Simulation summary

Compound & Symmetry & Case & Method & Result & lab value \\
\hline
RaSrSiS4 & #11 & - & r²SCAN+rVV10 & field gradient Vzz (Si) 0.22 ×10²¹ V/m²; field gradient's asymmetry (Si) 0.37 & - \\
Rb4CaBr6 & R-3c & - & HSE06 & electronic permittivity 2.62; refractive index 1.62; birefringence 0.002; reflectance below the gap 0.056; electronic polarisability 33.7 Å³ per formula unit & - \\
Tl2TaCl4F2 & #12 & - & r²SCAN+rVV10 & mean electron effective mass 12.00 m_e & - \\
C6H12O6Re2S2 & #2 & at 2 GPa & vdW-DF-cx & volume 10 Å³/atom & C6H12O6Re2S2 (P-1) at ambient pressure: volume 11.32 Å³/atom (173 K, diffraction) \\